First-principles data

1. KCd2Cl5 in Cmcm, orthorhombic: r2SCAN+rVV10 energy above hull (E_hull) 36 meV per atom, cohesive energy (E_coh) 2.90 eV per atom, mass per unit volume 3.56 g/cm³
2. Ni3AuP8 in R-3, rhombohedral: r²SCAN shear modulus 101 GPa, Young modulus 246 GPa, transverse contraction ratio 0.22, mass per unit volume 5.99 g/cm³, bulk modulus of elasticity 147 GPa, universal elastic anisotropy (AU) 0.52
3. CdAs2O6 in P-31m, trigonal: DFT-LDA mean atomic volume 10.7 Å3/atom; vs experiment: volume 10.91 Å³/atom (293 K, diffraction)
4. AgPd in P3m1, trigonal: vdW-DF3-opt2 mean atomic volume 16.0 Å3/atom
5. Cd3Zn2TeSe4 in Cm, monoclinic: Stillinger-Weber (force field) isotropic aggregate VS 2.192 km s⁻¹, ΘD (elastic) 243.8 K
6. LaI2Cl in Cmcm, orthorhombic: r2SCAN + spin-orbit coupling valence-band spin-splitting energy 0.00 meV, k-linear spin-splitting coefficient of the valence band 0.00 eV Å, spin-splitting energy ΔE (CB) 0.00 meV, coefficient α of the linear-in-k spin splitting in the conduction band 0.00 eV Å
7. Li2MnH4 in Cmmm, (001) surface: r²SCAN E_surf 0.63 J m-2
8. MnCoNi2 in I4/mmm, tetragonal: r2SCAN + spin-orbit coupling Co orbital moment for magnetization along the c axis 0.072 μB, Ni orbital moment for magnetization along the c axis 0.038 μB, orbital moment of Co for a-axis magnetisation 0.076 μB, orbital moment of Ni for a-axis magnetisation 0.040 μB
9. CrAlS3 in Cmc21, orthorhombic, in the unit cell of CrAlSe3: r2SCAN+rVV10 (remark: without LO-TO splitting) ω_max(Γ) 450 cm⁻¹
10. Ta4NiIr7 in C2/m: GGA-PBEsol DOS within ~0.4 eV of EF 0.582 states/eV per atom
11. VSe2 in R-3m, rhombohedral: r2SCAN+rVV10 volume magnetization μ0M 0.20 T, degree of spin polarisation at the Fermi energy 82 %
12. LaCuTa2O7Br in P4/mmm, tetragonal: r²SCAN mean atomic volume 14.8 Å3/atom
13. HfTaN (001) surface in P4/nmm, tetragonal: RPBE O adsorption energy (RPBE) -0.16 eV
14. GaNpBr4 in Imma, orthorhombic: r2SCAN+rVV10 energy above hull (E_hull) 147 meV per atom, cohesive energy (E_coh) 3.68 eV per atom, mass per unit volume 4.71 g/cm³, DFT+SOC formation energy -1.321 eV per atom
15. BiSbTe3 in P2/m, monoclinic, at 300 kelvin: r2SCAN+rVV10 κ_lat (a axis) 1.9 W/(m·K), lattice thermal conductivity along the b axis 1.8 W/(m·K), κL along c 0.59 W/(m·K); vs experiment: BiSbTe3 (R-3m): thermal conductivity 0.6 W/(m K) (single crystal, in the basal plane, 298 K, lattice part, p-type), thermal conductivity 1 W/(m K) (lattice part, p-type)
16. KLiBaH4 in Cmcm, orthorhombic: r2SCAN shifted to the HSE06 gap na(589 nm) 1.89, refractive index along the b axis at 589 nm 1.90, refractive index at 589 nm for light polarized along c 1.88
17. Na2Sb2(C2O4)F6 in C2/c, monoclinic: r²SCAN K/G 1.80, speed of longitudinal sound waves 3.64 km s⁻¹, shear wave velocity 2.06 km s⁻¹, Debye velocity 2.29 km s⁻¹, TD 283 K, minimum lattice thermal conductivity 0.75 W/(m·K)
18. HfTiAgAu in P4mm, tetragonal: r²SCAN magnetic moment per atom 0.00 μ_B/atom
19. CH4CsN3 in Pnma, orthorhombic: r2SCAN+rVV10 me* along b 0.45 m₀, c-axis electron effective mass 13 m₀, electron effective mass me* along the a direction 14 m₀
20. Hf2ZrC2 in R-3m, rhombohedral: r²SCAN shear modulus 70.3 GPa, Young modulus 185 GPa, transverse contraction ratio 0.31, mass per unit volume 10.3 g/cm³, bulk modulus of elasticity 163 GPa, universal elastic anisotropy (AU) 6.3
21. ordered PdSn0.25Ge0.75 in Pm, monoclinic: r²SCAN unscreened free-carrier plasma energy ħω_p 4.99 eV, minimum unscreened plasma energy over polarizations 4.38 eV, lowest plasmon energy 16.83 eV, −Re(ε)/Im(ε) at a wavelength of 633 nm 0.00, solar absorptivity of the opaque material 40 %, light transmittance τv of a 10 nm layer 20 %
22. Ca3SbN in P63/mmc, (10-10) surface: r2SCAN+rVV10 E_surf 0.99 J m-2
23. Ba2Mg3Al in R-3m, rhombohedral: r²SCAN shear modulus 16.4 GPa, Young modulus 40.8 GPa, transverse contraction ratio 0.24, mass per unit volume 3.28 g/cm³, bulk modulus of elasticity 26.6 GPa, universal elastic anisotropy (AU) 0.03
24. YNb2Ir2 in I4/mmm, tetragonal: r²SCAN optical reflectivity R at 450 nm 45 %, optical reflectivity R at 550 nm 47 %, optical reflectivity R at 633 nm 46 %, optical reflectivity R at 650 nm 45 %
25. cubic BN, complex of the B vacancy and a Be atom occupying a B lattice site (VB–BeB): HSE (remark: Be_B–v_B(-4) may not be converged; Be_B–v_B can rearrange into a lower defect; shallow levels aren't counted) minimum stable charge -4 e
26. α-Na3UO4: r2SCAN+U shifted to the HSE06 gap RI (long-wavelength limit) 1.81, high-frequency dielectric constant ε∞ 3.27, 589 nm refractive index 1.84, birefringence Δn at long wavelengths 0.103, birefringence at 589 nm 0.111, νd 35
27. Ba4In6O13 in Iba2: r²SCAN high-frequency dielectric constant ε∞ 4.34, ε0 − ε∞ 13.0, refractive index 2.08, linear birefringence 0.052, sub-bandgap reflectance 0.123, αe 45.7 Å³ per formula unit
28. YCuOSe in P4/nmm, tetragonal, Li atom occupying a Cu lattice site (LiCu), on 1 of 8 sublattice sites: HSE calculated maximum gap around the Fermi energy 2.588 eV, calculated ε(lowest unoccupied) − ε(highest occupied) 2.588 eV; vs experiment: undoped YCuOSe (tetragonal, P4/nmm): optical gap 2.58 eV (powder, direct, diffuse reflection)
29. In3AsTe3 in Cm, at 600 K: r2SCAN+rVV10 phonon frequency below which 50% of the heat is carried for a grain size of 100 nm 37 cm⁻¹, phonon frequency below which 90% of the heat is carried for a grain size of 100 nm 63 cm⁻¹
30. NaIn5Br6 in C2/m: r2SCAN+rVV10 energy above hull (E_hull) 50 meV per atom, cohesive energy (E_coh) 2.81 eV per atom, mass per unit volume 4.75 g/cm³
31. SrNi6Ga4 in P-6m2, hexagonal: r²SCAN spectral position of the reflectivity minimum 390 nm, reflectivity at the dip 41 %
32. α-VIr in Cmmm, orthorhombic, V 2p core level, reference: vanadium, in space group 229: r²SCAN BE relative to EF 512.80 eV, XPS chemical shift 0.70 eV, initial-state BE shift 0.69 eV, final-state contribution to the CLS 0.02 eV